Simulation summary

Experimentally, MoN (P63mc) has a volume of 10.01 Å³/atom (diffraction). At the SevenNet-l3i5 (machine-learned potential) level, WC-type MoN in P-6m2 shows a cell volume per atom of 10.3 Å³/atom. According to r2SCAN, Zn2Ti2SnO7 in Cmcm has a cell volume per atom of 13.6 Å³/atom. At the HSE06 level, Ba4Si2N4Br2ICl in #1 shows a cell volume per atom of 28.3 Å³/atom. At the r2SCAN+rVV10 level, Ba2CeAg2S5 in C2/m shows a cell volume per atom of 25.2 Å³/atom. According to PBEsol, Cr2GaB in #194 has a cell volume per atom of 11.1 Å³/atom. According to MACE-MPA-0 (a learned potential that was trained on PBE), at its own relaxed structure and not DFT's, ZrPd in Cmcm has a cell volume per atom of 19.3 Å³/atom. At the HSE06+D3(BJ) level, Hf2PS2 in #166 shows a cell volume per atom of 19.4 Å³/atom. At the r2SCAN+rVV10 level, Ge3S2Te4 in P3m1 shows a cell volume per atom of 25.4 Å³/atom. In experiments on MoS2 (P63/mmc), the volume is 17.73 Å³/atom (diffraction). At the r2SCAN+rVV10 level, molybdenite (moly disulfide) in #194 shows a cell volume per atom of 18.1 Å³/atom. At the HSE06 level, RhPdCuAl in #216 (ε_biax = +2% in the (111) plane) shows a cell volume per atom of 13.6 Å³/atom. At the PBEsol level, Pt2CuAl in #123 shows a cell volume per atom of 13.6 Å³/atom. At the r2SCAN+U level, V4O7F5 in #1 shows a cell volume per atom of 12.2 Å³/atom.